Simulation summary

Task: estimate the DFT-r2SCAN result for YIr3 (R-3m).
Answer: average volume per atom 17.5 Å³/atom

Task: estimate the PBEsol on HSE06 bands+SOC result for Zn$_{2}$STe (P3m1).
Answer: mobility of holes parallel to the basal plane at T = 300 K 215.4 cm2/V·s, μ$_{h}$,c (300 K) 29.70 cm2/V·s, mean mobility of holes parallel to the strained plane at 300 K 215.4 cm2/V·s and hole mobility μ$_{h}$ normal to the plane of strain at 300 K 29.70 cm2/V·s

Task: estimate the r2SCAN+rVV10 result for Ag$_{4}$BrCl$_{3}$ (Pm-3m).
Answer: ΔE$_{f}$ -0.61 eV atom⁻¹

Q: What does r2SCAN, for the best-conducting or the mean polarisation give for InMgLi (Pnma) (remark: above a zero of ε1 at 0.63 eV that is too damped to count)?
A: The lowest plasmon energy (best-conducting or mean polarization) is 11.32 eV.

Q: What does DFT-r2SCAN give for Ti$_{4}$MgC$_{2}$S (R-3m)?
A: The ΔE$_{f}$ is -0.99 eV atom⁻¹.

Q: What does DFT-r2SCAN give for PdWO4 (C2/c)?
A: The compression modulus is 60 GPa.

Q: What does GW (G₀W₀@PBE) give for Na2Te (Fm-3m) (+0.8% uniaxial strain along [110])?
A: The computed band gap is 3.48 eV.

Task: estimate the revTPSS result for SnZnPt$_{6}$ (Fm-3m).
Answer: computed band gap 0.00 eV

Q: What does DFT-r2SCAN give for KFeIO6 (P312) (remark: the magnetic order is undecided)?
A: The magnetic moment is 0.22 μB per atom.

Task: estimate the r2SCAN+rVV10 result for AlAgLi$_{2}$B$_{4}$ (R-3m).
Answer: average volume per atom 10.4 Å³/atom

Q: What does PBE0@PBE give for GeSiC$_{2}$ (R3m) (biaxial ε$_{∥}$ = +1.6%, (0001) plane)?
A: The computed lowest direct band-gap energy E$_{dir}$ is 3.600 eV.

Q: What does r2SCAN+rVV10 give for Bi$_{2}$PtRb$_{4}$ (C2/m)?
A: The density ρ is 5.83 g/cm^3, the energy relative to competing phases is 36 meV/atom and the cohesive energy is 2.48 eV atom⁻¹.

Q: What does DFT-r2SCAN give for Cu$_{10}$PaSr (R3m)?
A: The density ρ is 8.91 g/cm^3, the energy relative to competing phases is 64 meV/atom, the cohesive energy is 3.92 eV atom⁻¹ and the density of states at the Fermi energy is 0.62 per eV per atom.

Task: estimate the VASP (PBEsol) result for thallium-doped SnSe with a dopant concentration of 10^19.04 cm⁻³, grown at 300 °C and anion share 1 (remark: an upper limit).
Answer: log10 of the compensating charge concentration in cm⁻³ 12

Q: What does PET-OMAD-S+D3(BJ) (machine-learned potential) give for a sheet of Bi2Sb2S3Te3 (Cm) (2 layers)?
A: The cleavage energy E$_{cl}$ is 0.65 J m⁻².

Q: What does DFT-PBE give for C14 Mn$_{2}$Hf?
A: The ΔE$_{f}$ is -0.23 eV atom⁻¹.
Measurements on it find a formation enthalpy of -60.9 kJ/mol (powder, high-temperature direct synthesis calorimetry).

Task: estimate the GW (G₀W₀@r2SCAN) result for RbHgN$_{3}$O$_{6}$ (R3).
Answer: computed band gap 3.33 eV

Task: estimate the r2SCAN+rVV10, averaged at 300 K result for yellow-phase CsSnI3 (Pnma).
Answer: mean hole effective mass m$_{h}$* 1.07 mₑ

Task: estimate the DFT-PBE result for Zn$_{4}$CdS$_{5}$ (R3m) (biaxial ε$_{∥}$ = +2.4%, (10-10) plane).
Answer: electron effective mass m* 0.16 mₑ

Task: estimate the DFT-r2SCAN result for YMgPt2 (Fm-3m).
Answer: ΔE$_{f}$ -1.06 eV atom⁻¹

Q: What does DFT-r2SCAN give for β-AlLi (Fd-3m) (at p = 20 GPa) (remark: doubtful)?
A: The D(E) averaged from about 0.2 eV below to about 0.2 eV above E$_{F}$ is 0.121 states/eV per atom.

Q: What does DFT-r2SCAN give for TaBiO$_{4}$ (C2/c)?
A: The density ρ is 9.53 g/cm^3 and the cohesive energy is 5.99 eV atom⁻¹.
When TaBiO4 (phase not stated) is measured, the density is 9.149 g/cm³ (from XRD lattice parameters).

Task: estimate the DFT-PBEsol result for Ga$_{2}$InAlO$_{6}$ (R3).
Answer: static ε$_{r}$ 14.0

Task: estimate the DFT-HSE06 result for NaCl-type CsH.
Answer: computed lowest direct bandgap 3.22 eV
Measurements on CsH (Fm-3m) find a band gap of 4.4 eV (at zero pressure).